Computed values

Formula  Space group  System  Theory  Calculated Eg^dir [eV]  experimental value
SnGe2S3Se3  P31m  -  r2SCAN+rVV10  1.157  -
MgZnIn4O8  F-43m  at 3 GPa  HSE06@PBE  3.092  -
PbSiC2  P-4m2  cell parameters taken from SnSiC2  GW (G₀W₀@LDA)  1.967  -
CaF2  Fm-3m  at 8 GPa  GW (G₀W₀@PBE)  11.42  CaF2 (Fm-3m) at ambient pressure: smallest direct gap 12.1 eV (far-UV reflectance)
BaSnF4  P4/nmm  sheet, 1 layer  PBEsol  4.405  -
t-lanthanum orthoniobate  -  (001) surface, 5.9 Å thick  PBEsol  4.123  bulk LaNbO4 (monoclinic fergusonite, C2/c): band gap 4.35 eV (powder, UV-vis diffuse reflectance)
SrMg2As2  P-3m1  cell parameters taken from SrCd2As2  GLLB-SC  2.988  -
aluminium nitride (AlN)  -  uniaxial [1-100] strain of -1.2%  GW (G₀W₀@PBE)  5.859  unstrained AlN (wurtzite, P63mc): band gap 6.2 eV (298 K)
Rb4SeS4  P-43m  +3% shear strain between [110] and [001]  HSE06@PBE  1.869  -
YPb2NbO6  Amm2  -  vdW-DF  3.244  -
K4HgP2  R-3m  -  HSE06@PBE  1.740  -
Li2SbNbO6  Amm2  -  PBEsol  1.593  -
wurtzite beryllia  P63mc  (10-10) surface, 4.7 Å thick  PBEsol  5.481  bulk BeO (P63mc): band gap 10.59 eV (ground-state structure, not zinc-blende; at Γ)
InAl2N3  P3m1  cell parameters taken from GaAl2N3  PBE  1.426  -
In2ClBr  P4/mmm  -  GW (G₀W₀@PBE)  2.016  -
CdZnSSe  Pmm2  (001) in-plane biaxial strain of -0.8%  HSE06@PBE  1.752  Cd0.5Zn0.5S0.5Se0.5 (wurtzite, P63mc): band gap 2.45 eV (film, 300 K, optical transmission)
antifluorite dipotassium telluride  -  -  GW (G₀W₀@PBEsol)  3.716  -
BiSbS3  -  freestanding sheet  revTPSS  1.673  -
strontiofluorite (strontium difluoride)  -  -  HSE06@PBE  9.175  -
Si2COS  Cc  -1.6% uniaxial strain along [010]  PBE0@PBE  4.711  -
antifluorite dipotassium sulfide  -  -  HSE06@PBE  3.615  -
TiSiC2  R3m  (0001) in-plane biaxial strain of +1.5%  HSEsol  2.267  -
cristobalite-type BAsO4  I-4  +1.5% biaxial strain in the (001) plane, other dimensions held  GW (G₀W₀@PBEsol)  8.155  -
CdZnSe2  P-4m2  -2% uniaxial strain along [001]  HSE06@PBE  1.770  unstrained CdZnSe2 (alloy, F-43m): band gap 2.1 eV (experimental value quoted from Adachi's 2009 compilation)
cubic boron nitride  -  under 12 GPa  HSE06  10.69  BN (hexagonal (h-BN), P63/mmc): smallest direct gap 6.4 eV (film, 300 K, photocurrent spectroscopy)
AlBN2  P-4m2  (110) in-plane biaxial strain of +2%  r2SCAN  3.632  -
SrCd2P2  P-3m1  -  PBEsol  0.779  band gap 1.29 eV (a direct gap, at 298 K, by photoluminescence, on a powder)
rock-salt calcium monotelluride  -  -  r2SCAN  3.061  -
zinc-blende cuprous bromide  -  under 1 GPa  PBEsol  0.472  CuBr (cubic, F-43m) at ambient pressure: band gap 2.94 eV (300 K, direct)
SnSi3  P3m1  (0001) in-plane biaxial strain of +2%  HSE06  0.490  -
zircon lutetium vanadate  -  -  PBE0  5.143  band gap 3.8 eV (single crystal)
InGaSe2  P3m1  freestanding sheet, 1L  PBEsol+D3(BJ)  1.636  -